Formula	Symmetry	Case	Functional	Remark	Result	lab value
monoclinic Hg3USe2Cl6	C2/m, No. 12	-	r²SCAN+rVV10	-	theoretical band gap E$_g$ 0.82 eV	-
HfRuRh2B	P4/mmm	-	r²SCAN	-	imaginary part of the dielectric constant due to interband transitions at 3 eV 27; imaginary part of the dielectric constant due to interband transitions at 5 eV 12	-
potassium monouranate (K$_2$UO$_4$)	I4/mmm, tetragonal	(001) facet	r²SCAN	-	valence band maximum below the vacuum level 4.16 eV	-
Ga$_5$PBi$_2$Sb$_2$	R3m, rhombohedral	-	HSE	doubtful: it includes the strain energy of another functional's geometry	ΔH$_f$ -0.15 eV/atom	-
Ba$_2$SiAsP	Pmmn, orthorhombic	-	r²SCAN+rVV10	-	DOS(E$_F$) 0.22 per eV per atom	-
sillenite bismuth silicon oxide	-	N$_\text{O}$ center, 8c position, (x, y, z) = (0.2, 0.2, 0.2)	HSE	further charges may be stable	ε(3+/-) − E$_v$ 1.27 eV; E$_c$ − ε(3+/-) 2.34 eV	-
calcium magnesium dioxide (CaMgO$_2$)	P$\bar{4}$m2, tetragonal	-	HSE	-	theoretical band gap E$_g$ 4.35 eV	-
Hf2TaS5Te	P3m1	+1.6% biaxial strain in the (0001) plane, other dimensions held	r²SCAN+D3(BJ)	-	theoretical band gap E$_g$ 0.00 eV	-
V$_2$Co	Fmmm, orthorhombic	-	PET-OMat-S (machine-learned potential)	doubtful: it relaxed to a cell whose proportions differ from the given one's by over 8%; without LO-TO splitting	highest Γ-point phonon frequency 260 cm^-1	-
KLiGeCl$_6$	F$\bar{4}$3m, cubic	-	r²SCAN	-	minimum optical phonon frequency ω$_{min}$ at the Γ point (imaginary modes negative) -173.4 cm^-1	-
AlReO$_4$	I4$_1$md, tetragonal	-	r²SCAN	-	volume 9.9 Å^3/atom	-
ordered Cd$_{0.25}$Mg$_{0.75}$O	P$\bar{4}$m2, tetragonal	-	WC	-	theoretical band gap E$_g$ 1.69 eV	-
NbSe$_2$Br$_2$	P$\bar{1}$, triclinic	-	r²SCAN+rVV10	-	monolayer thickness excluding van der Waals radii 4.37 Å; center-to-center distance between adjacent layers in the bulk 6.67 Å; closest atomic contact between neighboring layers 3.60 Å	-
winstanleyite (titanium tellurite)	-	-	HSE	-	theoretical band gap E$_g$ 4.19 eV	-
BaZn$_2$Ga$_2$	I4/mmm, tetragonal	-	r²SCAN	-	width of the hyperbolic frequency range 0.00 eV; average interband ε₂ between 800 and 2500 nm 25	-
Ba$_2$ZnTeO$_6$	Fm$\bar{3}$m, cubic	electron carriers	r²SCAN + spin-orbit coupling	-	thermopower S with 1e+18 carriers/cm³ at 600 K -401 μV K⁻¹; thermopower S with 1e+19 carriers/cm³ at 600 K -211 μV K⁻¹; thermopower S with 1e+20 carriers/cm³ at 600 K -70 μV K⁻¹	-
xenotime-type lutetium(III) phosphate	-	-	GGA-PBEsol	-	elastic stiffness constant C$_{44}$ 81.56 GPa; Voigt-Reuss-Hill Poisson ratio ν$_{VRH}$ 0.301; longitudinal sound velocity v$_l$ (polycrystalline) 6.231 km s⁻¹; polycrystalline shear wave velocity 3.326 km s⁻¹; Debye characteristic temperature from elastic data 490.7 K	C44 84.6 GPa (Brillouin scattering), Poisson's ratio 0.31 (Hill average of elastic constants measured by Brillouin scattering), longitudinal speed of sound 6.4 km/s (as a Hill average, from the elastic constants), transverse speed of sound 3.35 km/s (as a Hill average, from the elastic constants), Debye temperature 495 K (as a Hill average, from the elastic constants)
Ag$_3$SbSe$_4$	Pmn2$_1$, orthorhombic	Si$_\text{Sb}$ center	HSE	-	ε(0/-) − E$_v$ 0.05 eV; E$_c$ − ε(0/-) 0.83 eV	-
copper sesquioxide (Cu$_2$O$_3$)	Fdd2, orthorhombic	-	r²SCAN	-	Cu 3d PDOS per atom integrated over occupied states 9.0; normalized first moment of the occupied Cu 3d projected density of states about the VBM -2.97 eV; O 2p PDOS per atom integrated over occupied states 4.9; normalized first moment of the occupied O 2p projected density of states about the VBM -3.32 eV	-
caesium hexafluoroosmate(V) (CsOsF$_6$)	R$\bar{3}$, rhombohedral	[1$\bar{1}$00] axis strained by +3%, remaining dimensions unchanged	GAM	-	net spin moment 0.38 μB per atom	-
CaRhIrO$_6$	P$\bar{3}$1c, trigonal	-	r²SCAN	-	hull distance 38 meV atom⁻¹; atomisation energy per atom 4.91 eV/atom; ρ 6.24 g/cm3; SOC-corrected formation energy -1.398 eV/atom	-
Gd$_3$MgAlS$_7$	P6$_3$, hexagonal	-	r²SCAN	-	avg. on-site spring constant k of Gd 115 N/m; avg. on-site spring constant k of Mg 107 N/m; avg. on-site spring constant k of Al 215 N/m; avg. on-site spring constant k of S 122 N/m	-
NiSnF$_6$	R$\bar{3}$, rhombohedral	-	N12-SX	-	largest local spin magnetic moment μ$_{spin}$ 1.811 μB	-
CdSe	P21/m	at 1.5 GPa	PET-MAD-S 1.6 (machine-learned potential)	-	minimum optical phonon frequency ω$_{min}$ at the Γ point (imaginary modes negative) 31.13 cm^-1	-
Li$_3$Mg$_2$AuO$_6$	C2/m, monoclinic	-	r²SCAN shifted to the HSE06 gap	-	long-wavelength refractive index 2.15; ε$_{inf}$ 4.62; real part of the complex refractive index at 589 nm 2.25; birefringence Δn at long wavelengths 0.101; birefringence at a wavelength of 589 nm 0.123; Abbe number (ν$_d$) 15	-
Sr$_3$MgCdSb$_2$Te$_2$	P3m1, trigonal	V$_\text{Te}$[0] center	r²SCAN+rVV10	-	ΔM$_{tot}$ per vacancy 0.00 μB	-
ordered Ga$_{0.5}$Al$_{0.5}$N	R$\bar{3}$m, rhombohedral	-	mBJ	-	theoretical band gap E$_g$ 3.53 eV	-
K2Y4Sn2S11	P4/ncc	-	r²SCAN+rVV10 shifted to the HSE06 gap	-	long-wavelength refractive index 2.25; ε$_{inf}$ 5.05; real part of the complex refractive index at 589 nm 2.38; birefringence Δn at long wavelengths 0.030; birefringence at a wavelength of 589 nm 0.026; direct-transition absorption onset at α = 1 × 10⁴ cm⁻¹ 3.21 eV	-
La$_2$CuSi	Fm$\bar{3}$m, cubic	-	GGA-PBEsol	-	minimum optical phonon frequency ω$_{min}$ at the Γ point (imaginary modes negative) 54.27 cm^-1	-
Pd2CuZn3	P4/mmm	-	r²SCAN	-	ω$_p$ (E ∥ a) 7.0 eV; ħω_p,c 7.4 eV	-
NbGaBr6	R-3	-	TM	-	electron effective mass m* 0.35 m₀	-
PbS	I4/mmm	-	r²SCAN+rVV10 shifted to the HSE06 gap	-	long-wavelength refractive index 3.19; ε$_{inf}$ 10.2; real part of the complex refractive index at 589 nm 4.02; birefringence Δn at long wavelengths 0.434; birefringence at a wavelength of 589 nm 0.827; direct-transition absorption onset at α = 1 × 10⁴ cm⁻¹ 2.03 eV	PbS (Fm-3m): electronic permittivity 17.2 (298 K); PbS (galena, Fm-3m): refractive index 4.3 (single crystal, absorbing crystal)